First-principles data

Within r2SCAN, La2HgCd2As4 in P3m1 is found to have an E_f of -0.89 eV/atom.
IBrCl in P-1, no. 2 was studied in a learned potential, harmonic, on a structure that the potential relaxed and DFT didn't, where its lowest zone-center optical phonon frequency (MLIP, imaginary shown as negative) equals 41 cm^-1, its highest zone-centre mode wavenumber from an ML force field neglecting LO/TO splitting equals 368 cm^-1, its lowest vibrational wavenumber among modes that double the unit cell (machine-learned force field, negative when imaginary) equals 19 cm^-1, its frequency of the most unstable phonon mode with a machine-learned interatomic potential (negative, or 0 if all modes are stable) equals 0 cm^-1, its phonon ω_max (MLIP) equals 374 cm^-1 and its average vibrational frequency calculated with a machine-learned force field equals 109 cm^-1.
defect chalcopyrite ZnGa2Te4 was studied in LDA, where its volume per atom equals 28.4 A^3/atom.
Within HSE06, YAuTe2 in C2/m is found to have a computed Eg^dir of 2.04 eV.
Within PBE, CsSiF5 in Cmc21 is found to have a D_calc of 3.21 g/cm^3, an energy relative to competing phases of 17 meV per atom and an energy of cohesion of 4.72 eV/atom.
Mg4NiO5 in I4/m, no. 87 was studied in r²SCAN+U, where its volume per atom equals 9.2 A^3/atom.
A sheet of MoSSe in Imm2 (1 layer) was studied in PBE+D3(BJ), where its cleavage energy Ecl equals 0.54 J m-2.
Within PBEsol, PtCu in I41/amd, no. 141 is found to have a phonon-induced electrical resistivity parallel to the basal plane at 300 K of 12.46 μΩ·cm, a c-axis ρe-ph at 300 K of 12.58 μΩ·cm, an EPC constant λ of 0.187 and a mean free path le of conduction electrons at 300 K of 12.08 nm.
Within r2SCAN, La4Pt3 in I-43d is found to have a computed electronic band gap of 0.00 eV.
LuPO4 in P6422, no. 181 was studied in PBE, where its magnetic moment equals 0.00 μB/atom.
Bi2CoFeO6 in I4mm was studied in r²SCAN+U, where its largest atomic magnetic moment equals 3.70 Bohr magnetons, its saturation magnetic polarisation Js equals 0.00 T and its min(E_non-FM) − EFM equals -142 meV per magnetic atom.
In the lab, CsFeP2O7 (P21/c) shows a volume of 14.09 Å³/atom (293 K, diffraction). Within r²SCAN+U, CsFeP2O7 in P21/c, no. 14 is found to have a volume per atom of 14.3 A^3/atom.
MoCoP in Pnma, no. 62 was studied in r2SCAN, where its bulk modulus B0 equals 265 GPa.
Within PBE, RuIr2Zn in P63/mmc, no. 194 (spin-restricted) is found to have a D_calc of 16.13 g/cm^3, an energy of cohesion of 5.71 eV/atom and a DOS at the Fermi level of 0.83 per eV per atom.
BiBr3 in P6322 (-4.5% biaxial strain in the (0001) plane) was studied in rev-vdW-DF2, where its reciprocal of the direction-averaged inverse hole effective mass equals 3.538 m0, its strain energy Es equals 17.10 meV per atom and its direction-averaged in-plane stress σip (positive for tension) equals -1.930 GPa.
Within r2SCAN, Dy3MgBi4 in R3m, no. 160 is found to have an E_f of -0.86 eV/atom.